First-principles data

Task: estimate the DFT-r2SCAN result for Ca2AgTaO6 (No. 11).
Answer: nearest neighbours (Ta–O) 1.94 Å, nearest neighbours (Ag–O) 2.01 Å and nearest neighbours (Ca–O) 2.29 Å

Q: What does DFT-r2SCAN give for potassium strontium vanadate (No. 19)?
A: The elastic constant (C11) is 112 GPa, the elastic constant (C12) is 32.2 GPa, the elastic constant (C13) is 42.1 GPa, the elastic constant (C22) is 117 GPa, the elastic constant (C23) is 38.1 GPa and the elastic constant (C33) is 119 GPa.

Task: estimate the DFT-PBEsol result for BaGa2GeO6 (No. 146) (R3 ordering, 33% unlike pairs).
Answer: volume 14.2 Å³ per atom

Task: estimate the PBEsol + spin-orbit coupling result for ordered Ta2W0.5Mo0.5 (No. 123).
Answer: resistivity at 300 K 12.0 μΩ cm

Q: What does DFT-PBEsol give for MnNi2CuN (No. 123) (remark: not the ground state)?
A: The lowest optical phonon at the zone centre (negative if imaginary) is 123.5 cm⁻¹.

Q: What does DFT-r2SCAN give for DyFeB4 (No. 55)?
A: The formation energy is -0.60 eV per atom.

Q: What does DFT-HSE06 give for Be on the Ge site in chalcopyrite BeGeN2?
A: The transition level above valence band (+2/-1) is 0.60 eV, the transition level below conduction band (+2/-1) is 3.86 eV, the transition level above valence band (-1/-2) is 1.44 eV and the transition level below conduction band (-1/-2) is 3.02 eV.

Q: What does DFT-r2SCAN give for Hf6Zn5Al (No. 71)?
A: The unscreened plasma energy of free electrons is 3.09 eV, the lowest plasmon is 16.11 eV, the sunlight absorbed by an opaque piece is 44 %, the daylight through a 10 nm film is 17 %, the width of hyperbolic range is 0.00 eV and the mean interband ε2 from 800 to 2500 nm is 26.

Task: estimate the PBE0 result for N substituting for O in YAgPd6O8 (Pm-3) (1 in 16).
Answer: theoretical widest gap near the Fermi level 1.233 eV, theoretical gap between filled and empty levels 1.233 eV and largest spin moment on one atom 0.541 μB

Q: What does r2SCAN+rVV10 give for P-6m2 TaN(11-20) on C2/c Nb2O5(100) (remark: this method failed a lab check: work of separation)?
A: The work of separation is 3.96 J/m².

Q: What does DFT-r2SCAN give for Ti2CrRu (No. 123)?
A: The states at the Fermi level is 0.81 per eV per atom.

Experiment gives RbF (Fm-3m) a bulk modulus of 30.1 GPa (4.2 K).
Q: What does r2SCAN+rVV10 give for rock-salt rubidium fluoride (No. 225)?
A: The bulk modulus is 33 GPa.